With r²SCAN+rVV10, we obtain for R-3m KPrS2(10-14) on Pm-3m BaSnO3(110) an ideal work of separation (W_sep) of 0.831 J m-2, a d_min (film–substrate) of 2.40 Å and an interface dipole of -0.0362 eV.
Calculations on BaPd2Bi (Pmmn) with r²SCAN+rVV10 yield a computed band gap in the presence of spin-orbit coupling of 0.00 eV.
With Boltzmann equation in r²SCAN+rVV10, we obtain for trigonal MgCd2As2 (P-3m1) (temperature: 300) an average phonon linewidth-to-frequency ratio at 300 K from the Boltzmann transport equation with r2SCAN of 9.30 %.
Calculations on trigonal GeSi5 (P3m1) with Hartree-Fock yield a computed minimum direct band gap of 7.766 eV.
Calculations on BiCrO3 (Pnma) with r²SCAN+U yield a largest sphere-integrated spin magnetic moment of 2.41 Bohr magnetons, an average spin splitting in the highest 1 eV of occupied states of 0.038 eV, an average spin splitting in the lowest 1 eV of unoccupied states of 0.023 eV and a ΔE (lowest non-altermagnetic order minus lowest altermagnetic order) of 3.5 meV per magnetic atom. When BiCrO3 (C2/c) is measured, the ordered moment is 2.55 μB (for Cr, by neutron diffraction).
With r²SCAN+rVV10, we obtain for orthorhombic CsAu2As (Cmcm) an average volume per atom of 32 Å³ per atom.
Calculations on interstitial hydrogen (H_i) in cubic Na3SbO3 (I-43m) (in the growth limit that most favours this defect) with r²SCAN with HSE06 band edges yield an E_f(q = +1, EF = E_VBM) of -0.50 eV, an E_f(q = 0, EF = E_VBM) of 1.70 eV and an E_f(q = -1, EF = E_VBM) of 4.00 eV.
Calculations on tetragonal CaLa2Sn2 (P4/mbm) with r²SCAN yield an enthalpy of formation of -0.9 eV atom⁻¹.
With r²SCAN+rVV10, we obtain for tetragonal Tl3Hg2Cl7 (I4/mmm) a m* of holes parallel to the (001) plane of 1.1 m0 and a m*h,∥c of 14 m0.
Calculations on monoclinic Mg3Y2Lu2Co2 (C2/m) (C2/m chemical order, 75% hetero-pairs) with GGA-PBEsol yield an average volume per atom of 22 Å³ per atom.
Calculations on tetragonal Cs2PaSI5 (I4mm) with r²SCAN+rVV10 yield a mean net atomic charge of Cs from Bader analysis of 0.85 e, a mean net atomic charge of Pa from Bader analysis of 2.16 e, a mean net atomic charge of S from Bader analysis of -0.92 e and a mean net atomic charge of I from Bader analysis of -0.59 e.
With r²SCAN+rVV10, we obtain for a two-dimensional structure of monoclinic Mo2S2SeTe (C2/m) (3 monolayers) a cleavage energy Ecl of 0.4 J m-2.
Calculations on monoclinic BaZnV2O7 (P2_1/c) with r²SCAN shifted to the HSE06 gap yield a refractive index in the long-wavelength limit of 2.00, an ion-clamped dielectric constant of 3.98, a refractive index at 589 nm of 2.05, a Δn(λ → ∞) of 0.092, a 589 nm birefringence of 0.107 and a Vd of 27.
With r²SCAN+rVV10 with HSE06 band edges, we obtain for PbI2 on WSi2N4 a conduction-band edge of the top layer above that of the bottom layer of -1.30 eV.
Calculations on cubic NaSrSb (F-43m) with DFT-LDA yield an average volume per atom of 35 Å³ per atom.
Calculations on triclinic C12H10Cl3N2Sb (P-1) with r²SCAN+rVV10 yield an elastic constant C24 of -0.9 GPa, an elastic constant C25 of -1.9 GPa, an elastic constant C26 of 21.9 GPa, an elastic constant C34 of 0.0 GPa, an elastic constant C35 of 0.2 GPa and an elastic constant C36 of -5.0 GPa.